Measured properties

compound	unit cell volume (measured)
MnS (sphalerite, F-43m, Z = 4, 298 K, X-ray diffraction)	176.7 Å³, or 22.08 Å³ per atom
Th2Ag (CuAl2 type, I4/mcm, 12 atoms per cell)	333.8 Å³, or 27.81 Å³ per atom
Sn3P2O8 (P21/c, Z = 4, diffraction)	876.4 Å³, or 16.85 Å³ per atom
EuH12Br3O6 (P2/c, Z = 2, 293 K, diffraction)	552.1 Å³, or 12.55 Å³ per atom
CsCSN (Pnma, 16 atoms per cell, diffraction)	420.9 Å³, or 26.31 Å³ per atom
Cs2PdF6 (cubic, Fm-3m, Z = 4, X-ray powder diffraction)	729 Å³, or 20.25 Å³ per atom
IrLu (CsCl type, Pm-3m, Z = 1)	36.99 Å³, or 18.50 Å³ per atom
TmFe4Al8 (CeMn4Al8 type, I4/mmm, 26 atoms per cell)	379.1 Å³, or 14.58 Å³ per atom
TmTe (Fm-3m, Z = 4, diffraction)	221.3 Å³, or 27.67 Å³ per atom
KHF2 (I4/mcm, 16 atoms per cell, diffraction)	218.9 Å³, or 13.68 Å³ per atom
PrScGe (I4/mmm, 12 atoms per cell, 295 K, synchrotron powder diffraction)	298 Å³, or 24.83 Å³ per atom
C9H11AlO2S (P-1, Z = 2, 163 K, diffraction)	530.1 Å³, or 11.04 Å³ per atom
AgI (wurtzite, P63mc, 4 atoms per cell, 298 K)	136.1 Å³, or 34.03 Å³ per atom
NaRhO2 (R-3m, hexagonal axes, Z = 3, diffraction)	129 Å³, or 10.75 Å³ per atom
MgSb2O6 (trirutile, P42/mnm, 18 atoms per cell)	197.4 Å³, or 10.97 Å³ per atom
PbSe (NaCl type, Fm-3m, 8 atoms per cell, 300 K)	230 Å³, or 28.74 Å³ per atom